First-principles data

In the lab, ZrZn2 (cubic Laves, MgCu2 type, Fd-3m) shows a Debye temperature of 327 K (calorimetric, low-temperature heat capacity).
Task: estimate the DFT (r2SCAN) result for ZrZn2 (space group P63/mmc) (remark: metallic, and in good metals electrons carry most of the heat).
Answer: B/G ratio 1.46, speed of sound (longitudinal) 5.52 km/s, transverse sound velocity 3.30 km/s, mean sound velocity v_m 3.66 km/s, θ_Debye 423 K and κ_ph,min 1.0 W/mK

Task: estimate the hybrid DFT (HSE06) result for F6 Ir1 Li2 (space group P-31m).
Answer: calculated E_gap 2.19 eV

Q: What does DFT (r2SCAN) give for In1 Sb1 Ta6 (space group Pm-3)?
A: The formation energy is -0.05 eV per atom.

Q: What does DFT (PBEsol) give for Ta1 Te4 (space group P4/mcc) ([110], [001] shear strain component = +3.38%)?
A: The lowest Γ-point phonon frequency excluding acoustic modes (imaginary reported as negative) is 48.21 cm^-1.

Task: estimate the DFT (r2SCAN) result for the (111) surface of TmRh3C (space group Pm-3m) (ending in half a plane of C over TmRh3).
Answer: workfunction 4.65 eV

Q: What does hybrid DFT (HSE06) give for Cl in an interstitial position (Cl_i) in In2O3 glass (site-averaged) (remark: this method missed its lab check; a learned potential made the glass; only 1 of 5 sites gave a value)?
A: The vertical trap level above the valence band edge for q = -1 → 0 is 0.08 eV and the vertical defect level below E_c, charge state -1 to 0 is 2.13 eV.

Task: estimate the DFT (r2SCAN) result for B2 Hf2 Mo1 Ru5 (space group P4/mbm).
Answer: average partial charge on hafnium by Bader partitioning 1.76 e, average partial charge on molybdenum by Bader partitioning 0.70 e, average partial charge on ruthenium by Bader partitioning -0.69 e and average partial charge on boron by Bader partitioning -0.37 e

Q: What does DFT (r2SCAN) give for Co1 Cu1 Hf4 P2 (space group Pm)?
A: The Cu NQCC (absolute value) is 19.1 MHz and the frequency of the uppermost Cu NQR line is 10.9 MHz.

Q: What does DFT (PBEsol) give for Be1 Cl3 Rb1 (space group Cmc21) (+2.4% strain along [001], no Poisson relaxation)?
A: The lowest Γ-point phonon frequency excluding acoustic modes (imaginary reported as negative) is 31.23 cm^-1, the mean high-frequency relative permittivity is 2.521 and the direction-averaged n(0) is 1.588.

Q: What does HSE06 + SOC give for n-type carriers in Ba2 O3 Zn1 (space group C2/c)?
A: The maximum power factor divided by relaxation time at room temperature is 2.6 ×10¹⁰ W/(m K² s), the maximum power factor divided by relaxation time at 600 K is 7.1 ×10¹⁰ W/(m K² s) and the maximum power factor divided by relaxation time at 900 K is 13 ×10¹⁰ W/(m K² s).

Task: estimate the vdW-DF2 result for Cl6 Mn2 Pb1 (space group P-31m) (uniaxially strained by +2% along [0001]).
Answer: largest atomic spin magnetic moment 4.392 μB, spin-orbit-induced magnetic anisotropy energy (positive for an easy axis) -0.047 meV/atom, K_MCA (> 0 for an easy axis) -0.305 MJ/m³ and orbital part of the moment on the most strongly magnetic element 0.006 μB

Task: estimate the r2SCAN+rVV10 result for Pnma LaLuO3(100) on I-42d CuInSe2(110).
Answer: separation work 1.13 J/m^2, shortest nearest-neighbour distance across the interface 1.98 Å and interface dipole potential -1.10 eV

Q: What does r2SCAN+rVV10 give for Cr1 Ta2 Te6 (space group C2/m)?
A: The average partial charge on chromium by Bader partitioning is 0.95 e, the average partial charge on tantalum by Bader partitioning is 1.31 e and the average partial charge on tellurium by Bader partitioning is -0.60 e.

Task: estimate the a photodiode's simulation (drift-diffusion, with HSE06's gap and carriers and r2SCAN+rVV10's spectrum) result for Au2 Ba1 Ge1 S4 (space group I222).
Answer: product of 3 dB bandwidth and QE 0.00 GHz and quantum efficiency η at λ = 850 nm 0.00 %

Task: estimate the PET-OMAD-S (machine-learned potential) result for kesterite-type MgCu2SnSe4.
Answer: Voigt–Reuss–Hill shear modulus 19.23 GPa, Young's modulus E in the Hill approximation 51.94 GPa, C11 72.11 GPa, C12 49.75 GPa, C13 50.70 GPa and C33 73.62 GPa

Task: estimate the DFT (r2SCAN) result for Pd1 Pt1 Sr2 (space group R3m).
Answer: mean density of states in a window of roughly ±0.2 eV centred on E_F 0.684 states/eV per atom and Fermi velocity averaged over the Fermi surface 2.362 10⁵ m/s

Task: estimate the DFT (PBEsol) result for Mo1 Nb2 Ta4 W5 (space group I4mm).
Answer: incompressibility 256 GPa

Task: estimate the r2SCAN+rVV10 result for Ba3 Ca1 La2 Te6 (space group C2/m) (remark: metallic, and in good metals electrons carry most of the heat).
Answer: B/G ratio 1.82, speed of sound (longitudinal) 3.64 km/s, transverse sound velocity 2.05 km/s, mean sound velocity v_m 2.28 km/s, θ_Debye 203 K and κ_ph,min 0.38 W/mK

Task: estimate the DFT (r2SCAN) result for the (1 1 1) surface of Hg2 Mn2 O7 (space group Fd-3m).
Answer: surface energy per unit area 0.54 J/m^2

Q: What does r2SCAN+U give for Ba3 Fe1 Na1 O6 (space group R-3c)?
A: The critical temperature for antiferromagnetic order is 13 K, the mean-field transition temperature T_MF is 17 K, the paramagnetic Curie temperature θ_p is -2.9 K, the spin-wave bandwidth is 4.2 meV, the maximum magnon propagation speed is 1.5 km/s and the slowest spin-wave velocity v_sw is 1.1 km/s.

Q: What does r2SCAN+rVV10 give for I7 Li3 Pa1 (space group Cm)?
A: The energy above hull (E_hull) is 82 meV/atom, the atomisation energy per atom is 3.19 eV per atom, the density ρ is 4.24 g/cc and the formation energy E_f calculated with spin–orbit coupling (SOC) is -1.186 eV per atom.

Q: What does DFT (r2SCAN) give for PbHg2TeO6 (space group R-3)?
A: The minimum tellurium–oxygen bond distance d_min is 1.94 Å, the minimum mercury–oxygen bond distance d_min is 2.20 Å and the minimum lead–oxygen bond distance d_min is 2.49 Å.

Experiment gives I6 K2 Pt1 (P4/mnc) a band gap of 1.36 eV (powder).
Task: estimate the DFT (r2SCAN) result for I6 K2 Pt1 (space group P4/mnc).
Answer: bandgap (r2SCAN, SOC not included) 1.04 eV

Task: estimate the r2SCAN + SOC result for n-type carriers in double perovskite Ba2YNbO6.
Answer: maximum power factor divided by relaxation time at room temperature 37 ×10¹⁰ W/(m K² s), maximum power factor divided by relaxation time at 600 K 72 ×10¹⁰ W/(m K² s) and maximum power factor divided by relaxation time at 900 K 100 ×10¹⁰ W/(m K² s)